With GFN1-xTB (tight binding), we obtain for alpha-tin (Fd-3m, #227) (+1% biaxial strain parallel to (110)) a lowest ω_opt(Γ) (< 0 if imaginary) of 209.6 cm^-1.
With r²SCAN, we obtain for Ba3CaPdO6 (R-3c, #167) a highest polar longitudinal optical phonon frequency of 563 cm^-1.
Calculations on Y4Ir2N (Fd-3m, #227) with r²SCAN yield an atomic volume of 19.8 A^3/atom.
Calculations on V4SiC3 (P63/mmc, #194) with r²SCAN yield a magnetization M of 0.00 μ_B/atom.
Measurements on Ba2ZrTiO6 (alloy, Pm-3m) find a band gap of 3.3 eV (diffuse reflectance). Calculations on Ba2ZrTiO6 (P4mm) (1 + 1 superlattice) with r²SCAN0 yield a computed energy gap of 5.08 eV.
Calculations on Cr7Al2 (P-3m1) with r²SCAN yield an elastic constant C33 of 428.0 GPa, an elastic constant C44 of 98.16 GPa, a polycrystalline Poisson's ratio ν (Hill average) of 0.293, a v_L (polycrystal) of 7.573 km s⁻¹, an aggregate shear-wave velocity V_S of 4.097 km s⁻¹ and a θ_D^el of 595.6 K.
With r²SCAN+rVV10, we obtain for MgH2Cl2 (C2/m, #12) a hole effective mass at 16° from the normal to the bc plane of 3.8 m₀, an effective hole mass parallel to b of 3.8 m₀ and a hole band mass in a direction inclined at 16° to [001] of 4.7 m₀.
With r²SCAN+rVV10 with HSE06 band edges, we obtain for P-4m2 AlInP2(100) [zincblende (110)] on I-42d CuInSe2(110) (remark: not checked against measurements) a VBO (film relative to the substrate) of -0.39 eV and a CBO (film relative to the substrate) of 1.06 eV.